compound; symmetry; system; expt.; functional; remark; result
Fm-3m Mg2Ge(111) on Pna21 ZnGeN2(010); -; -; -; r2SCAN+rVV10 with HSE06 band edges; -; "ΔEv (film relative to the substrate) 2.17 eV; ΔEc (film relative to the substrate) -0.673 eV"
tetragonal ZrSiS(001) on top of columbite CaNb₂O₆(010); -; -; -; r2SCAN+rVV10 with HSE06 band edges; this method failed a lab check: a barrier's change between two metals on one substrate; "n-SBH 0.88 eV; p-SBH 4.41 eV"
Sm2Fe2O3Se2; I4/mmm; -; -; r2SCAN meta-GGA; -; "highest spin magnetic moment μ_spin in any atom-centred sphere with 4f moments left out 3.17 μ_B; relative energy of the lowest-lying non-altermagnetic spin structure (lowest altermagnet taken as zero) -37 meV per magnetic atom"
Fm-3m KF(100) on Im-3 IrSb3(110); -; -; -; r2SCAN+rVV10; -; shortest distance across the interface 2.14 angstrom
Na₄HCl₂Br; P2/m; -; -; PBEsol0; -; calculated direct band gap 5.547 eV
SrY₂O₄; Pnma; O-site vacancy, 4c position, (x, y, z) = (0.49, 0.25, 0.28); -; HSE06 hybrid DFT; further charges may be stable; PL band width W(300 K) for hole capture by the +1 state 0.60 eV
layered LiNbO₂; -; -; volume = 9.66 Å³/atom (diffraction); r2SCAN meta-GGA; -; "αV/3 at 300 K 11.5 ppm/°C; direction-averaged linear thermal expansivity at 300 K from a full quasi-harmonic calculation 12.2 ppm/°C; average Gruneisen parameter at 300 K 1.62; rate of pressure rise with temperature at constant volume at 300 K 5.2 MPa/K; volumetric expansion from zero-point vibrations relative to the static lattice 1.09 % of volume; mean atomic volume Vat (T = 300 K) 9.68 Å³ per atom"
Tl₂NpCl₆; P2₁/c; -; -; r2SCAN+rVV10; -; atomic volume 29.6 Å³ per atom